DFT results

[r²SCAN] BaAu6Ge2 (space group P4/mmm): plasma frequency = 4.93 eV, RMS Fermi velocity = 7.94 ×10⁵ m/s, ρλ = 16.7 ×10⁻¹⁶ Ω m², min. plasma freq. = 4.89 eV, maximum Drude plasma frequency = 5.00 eV, resistivity–mean free path product along the best axis = 16.3 ×10⁻¹⁶ Ω m²
[r²SCAN] Mn2Rh3Si (space group Cmmm): Si magnetic moment = -0.03 μB
[r²SCAN] MgO (space group F-43m): ε_elec from r2SCAN = 2.85 [experiment: MgO (NaCl type, Fm-3m): electronic permittivity 3]
[r2SCAN+SOC] TaIr2Cu (space group I4/mmm), +0.8% (001) biaxial strain: electronic density of states near the Fermi level (within about 0.2 eV) = 0.497 states/eV per atom, average electron speed at the Fermi level = 5.091 10⁵ m/s, strain-induced change in total energy = 1.217 meV per atom, avg. in-plane stress (+ = tension) = 1.702 GPa
[mBJ] Mg2CdZnTe4 (space group R3m): effective mass of electrons = 0.19 m0
[r²SCAN] CrCo3 (space group Pm-3m): electronic density of states near the Fermi level (within about 0.2 eV) = 1.359 states/eV per atom, average electron speed at the Fermi level = 2.178 10⁵ m/s
[r2SCAN+rVV10] Rb3Ca2NpS6 (space group C2/m): N_v at room temperature = 2.5e+20 per cm³, energy separation to the next valence band of the same spin = 0.07 eV, depth of the opposite-spin valence-band top below the VBM = 0.61 eV
[r²SCAN] LiAlSiO4·H2O (space group Pna21): avg. on-site spring constant k of Li = 83 N/m, avg. on-site spring constant k of Al = 473 N/m, avg. on-site spring constant k of H = 279 N/m, avg. on-site spring constant k of Si = 771 N/m, avg. on-site spring constant k of O = 394 N/m
[r2SCAN+rVV10] C5H3CdN5O2 (space group P21/c): elastic stiffness constant C44 = 6.2 GPa, elastic stiffness constant C55 = 1.7 GPa, elastic stiffness constant C66 = 6.9 GPa, elastic stiffness constant C15 = -1.9 GPa, elastic stiffness constant C25 = -0.9 GPa, elastic stiffness constant C35 = 1.5 GPa
[GGA-PBEsol] Nb2TiAu2 (space group I4/mmm): bulk resistivity at room temperature = 39 micro-ohm cm
[r2SCAN+rVV10 with HSE06 band edges] cubic GaP (110)/orthorhombic InGaN2 (100) [wurtzite (11-20)] heterojunction: valence band step from InGaN2 to GaP = 0.29 eV, conduction band step from InGaN2 to GaP = 0.90 eV
[r²SCAN] ScGaMoO6 (space group P42nm): Sc 3d PDOS per atom integrated over occupied states = 1.1, band center ε_3d − E_VBM of occupied Sc states = -3.08 eV, Ga 4s PDOS per atom integrated over occupied states = 0.5, band center ε_4s − E_VBM of occupied Ga states = -6.24 eV, Ga 4p PDOS per atom integrated over occupied states = 0.7, band center ε_4p − E_VBM of occupied Ga states = -4.31 eV
[r²SCAN] Cu2CdGeSe2S2 (space group C2) (remark: without LO-TO splitting): top zone-centre optical mode = 354 1/cm
[r²SCAN] (101) MnP-type iron arsenide surface, As-terminated, with Fe2As beneath: site-projected magnetic moment of the outermost Fe atoms = 2.67 μB
[r²SCAN] Ho2NiGe6 (space group Amm2): elastic stiffness constant C44 = 66.2 GPa, elastic stiffness constant C55 = 56.2 GPa, elastic stiffness constant C66 = 70.3 GPa
[HSE03] NbMoS3Se (space group Pm), sheet, 2 layers: theoretical energy band gap = 0.0 eV
[r²SCAN] wolframite-type gallium niobate (remark: without LO-TO splitting): top zone-centre optical mode = 826 1/cm
[r²SCAN] PtAg2Au2 (space group Cm): average volume per atom = 17 Å³/atom
[r2SCAN+rVV10 with HSE06 band edges] cubic Sc2O3 (100)/cubic SiC2N4 (100) heterojunction: valence band step from SiC2N4 to Sc2O3 = 1.99 eV, conduction band step from SiC2N4 to Sc2O3 = 2.11 eV
[r2SCAN+U] CaFeSi2O6 hedenbergite: Néel temperature T_N = 19 K, T_ord (mean field) = 39 K, Weiss constant θ = 26 K, width of the magnon spectrum = 9.1 meV, maximum spin-wave velocity = 0.78 km s⁻¹, spin-wave velocity along the slowest direction = 0.55 km s⁻¹ [experiment: Néel temperature 34.5 K (by adiabatic calorimetry, on a synthetic sample), Curie-Weiss temperature 35 K (hedenbergite, monoclinic pyroxene, magnetic susceptibility)]
[rev-vdW-DF2] Ta4V3C7 (space group R-3m): electronic density of states near the Fermi level (within about 0.4 eV) = 0.453 states/eV per atom
[r2SCAN+rVV10] amorphous arsenic-antimony-tellurium-selenium (17 at.% As, 24 at.% Sb, 8 at.% Te and 51 at.% Se) (remark: a learned potential made the glass; this method failed its lab check; its conductivities tend to be low): Allen-Feldman thermal conductivity at room temperature = 0.156 W m-1 K-1, D_th at room temperature = 0.119 mm²/s
[r²SCAN] (101) Co2ZnAl3 surface (space group P4/mmm), d_slab = 8.2 Å: magnetic moment per atom = 0.3 μ_B/atom
[r2SCAN + SOC] HgZnSe2 (space group Cm), free holes (remark: The undoped crystal's own electrons and holes change the coefficient by 10 μV/K or more up to 10¹⁸ per cm³ at 600 K and up to 10¹⁹ at 900 K, and the second set's often at heavier doping and lower temperature too. Those values, of which some even have their sign reversed, hang on the gap, and on giving electrons and holes the same relaxation time. r2SCAN usually makes a gap too narrow. HSE06 gives these bands a gap of 0.84 eV): maximum power factor per unit relaxation time (PF/τ) for Seebeck magnitudes ≥ 100 μV/K at room temperature = 5.6 ×10¹⁰ W/(m K² s), maximum power factor per unit relaxation time (PF/τ) for Seebeck magnitudes ≥ 100 μV/K at 600 K = 23 ×10¹⁰ W/(m K² s)
[r2SCAN+U] Rb2Cu3PuF12 (space group P-1): Rb 4p PDOS per atom integrated over occupied states = 6.0, band center ε_4p − E_VBM of occupied Rb states = -9.80 eV, Cu 3d PDOS per atom integrated over occupied states = 9.1, band center ε_3d − E_VBM of occupied Cu states = -1.95 eV, Pu 6d PDOS per atom integrated over occupied states = 1.1, band center ε_6d − E_VBM of occupied Pu states = -4.77 eV
[PBEsol + SOC] Zr5SiSb3 (space group P63/mcm): Drude plasma frequency = 2.4 eV, root mean square electron velocity on the Fermi surface = 0.32 ×10⁶ m/s, Allen–Dynes logarithmically averaged phonon energy = 18 meV, λ-weighted rms phonon frequency √⟨ω²⟩ = 21 meV, EPC constant λ × second moment of the phonon energy ⟨ω²⟩ = 120 meV², phonon energy at which the cumulative electron-phonon coupling λ(ω) reaches half its total = 18 meV
[r²SCAN] Heusler ScPd2Sn (space group Fm-3m): ħω_max = 28 meV
[HSE] zircon-type scandium phosphate (space group I41/amd), Zr_Sc: ε(+/0) − E_v = 5.56 eV, donor ionization energy (+/0) = 1.13 eV
[r²SCAN] Yb2Co3Ga9 (space group Cmcm): average volume per atom = 15 Å³/atom
[r2SCAN, at 300 K with vibrations] monoclinic hafnium oxide (space group P21/c): r2SCAN volume at room temperature including vibrational effects = 11.64 Å³/atom [experiment: volume 11.53 Å³/atom (diffraction)]
[HSE] Nb6Mo2CoNi3Cu4 (space group Fmm2): electronic density of states near the Fermi level (within about 0.4 eV) = 0.520 states/eV per atom, DOS spin polarization near E_F = -8.97 %, maximum site-projected spin moment = 1.871 μB
[r²SCAN] TaNb6Pt (space group Amm2): elastic stiffness constant C11 = 291 GPa, elastic stiffness constant C12 = 175 GPa, elastic stiffness constant C13 = 141 GPa, elastic stiffness constant C22 = 275 GPa, elastic stiffness constant C23 = 138 GPa, elastic stiffness constant C33 = 313 GPa